HSEsol gives AlN in F-43m a cell length a of 4.348 Å. When AlN (F-43m) is measured, a = 4.38 Å (zincblende, metastable polytype).

r2SCAN predicts that a tin-on-gallium substitution in Sr3Ir4Ga4 in I-42m (1 of 12 replaced) has a cell length a of 7.783 Å, a c lattice constant of 7.786 Å, a mean dopant-site bond length (CN = 4) of 2.643 Å and a lattice volume change on a per-atom basis of 1.274 %.

r2SCAN gives a gallium-on-zinc substitution in Co3ZnC in R-3m (1 of 7 replaced) (remark: doubtful: the cells may be in different spin or electronic states, so their differences needn't come from the stated change) a cell length a of 5.264 Å, a c lattice constant of 6.447 Å, a mean dopant-site bond length (CN = 12) of 2.596 Å and a lattice volume change on a per-atom basis of -3.002 %.

r2SCAN+D3 predicts that A-type Ce2O3 has a cell length a of 3.862 Å and a c lattice constant of 6.031 Å. As measured, it has a = 3.889, c = 6.054 Å (hexagonal, precipitate in Ti alloy).

r2SCAN predicts that rhombohedral LaAlO3 in R-3c has a cell length a of 5.364 Å, a c lattice constant of 13.10 Å, a mass per unit volume of 6.530 g/cm^3 and an average nearest-neighbor distance ⟨dNN⟩ of 2.025 Å. As measured, it has a = 3.792 Å (pseudocubic, 298 K, pseudocubic cell) and a density of 6.532 g/cm³ (perovskite, from unit-cell volume).

PBE predicts that orthorhombic GeS has a cell length a of 10.791 Å, a lattice parameter b of 3.664 Å and a c lattice constant of 4.470 Å. In the lab, GeS (Pnma) shows a = 10.481, b = 3.646, c = 4.299 Å (diffraction, on the paper's own axes).

r2SCAN predicts that an arsenic-on-oxygen substitution (site 2 of 3) in Ba6O5F in C2/m (1 of 15 replaced) has a cell length a of 6.918 Å, a lattice parameter b of 11.93 Å, a c lattice constant of 6.879 Å, a mean dopant-site bond length (CN = 6) of 3.020 Å and a lattice volume change on a per-atom basis of 4.911 %.

r2SCAN+rVV10 gives TlCdFBr2 in P21/m (biaxial ε∥ = +0.5%, (001) plane) a cell length a of 7.970 Å, a lattice parameter b of 4.061 Å, a c lattice constant of 8.760 Å, a mass per unit volume of 6.130 g/cm^3, an average nearest-neighbor distance ⟨dNN⟩ of 2.508 Å and a minimum distance from Br to its nearest neighbors of 2.721 Å.

r2SCAN gives KMgCuS2 in P2/c (under 3 GPa pressure) a cell length a of 7.243 Å, a lattice parameter b of 5.390 Å, a c lattice constant of 5.951 Å, a mass per unit volume of 2.999 g/cm^3, an average nearest-neighbor distance ⟨dNN⟩ of 2.404 Å and a minimum distance from Mg to its nearest neighbors of 2.441 Å.

r2SCAN gives CsK2AsO4 in I-42m (under 5 GPa pressure) a cell length a of 6.246 Å, a c lattice constant of 7.400 Å, a mass per unit volume of 4.027 g/cm^3, an average nearest-neighbor distance ⟨dNN⟩ of 2.075 Å, a minimum distance from As to its nearest neighbors of 1.690 Å and a longest As bond length in the first coordination shell of 1.690 Å.

HSE06 predicts that Al5AsSb4 in R3m (+2% [1-100] uniaxial strain) has a cell length a of 4.354 Å, a c lattice constant of 52.45 Å, a mass per unit volume of 4.085 g/cm^3, an average nearest-neighbor distance ⟨dNN⟩ of 2.610 Å, a minimum distance from As to its nearest neighbors of 2.472 Å and a longest As bond length in the first coordination shell of 2.614 Å.

HSE06 gives RbKZnSn in P21/m (+1.2% biaxial strain in the (001) plane) a cell length a of 6.880 Å, a lattice parameter b of 6.575 Å, a c lattice constant of 7.149 Å, a mass per unit volume of 3.315 g/cm^3, an average nearest-neighbor distance ⟨dNN⟩ of 3.194 Å and a minimum distance from Rb to its nearest neighbors of 3.810 Å.

r2SCANh gives inverse spinel CoFe2O4 in Imma a cell length a of 5.913 Å, a lattice parameter b of 5.873 Å and a c lattice constant of 8.374 Å.

r2SCAN gives CdZn2O3 in I-4m2 a cell length a of 3.315 Å and a c lattice constant of 14.35 Å.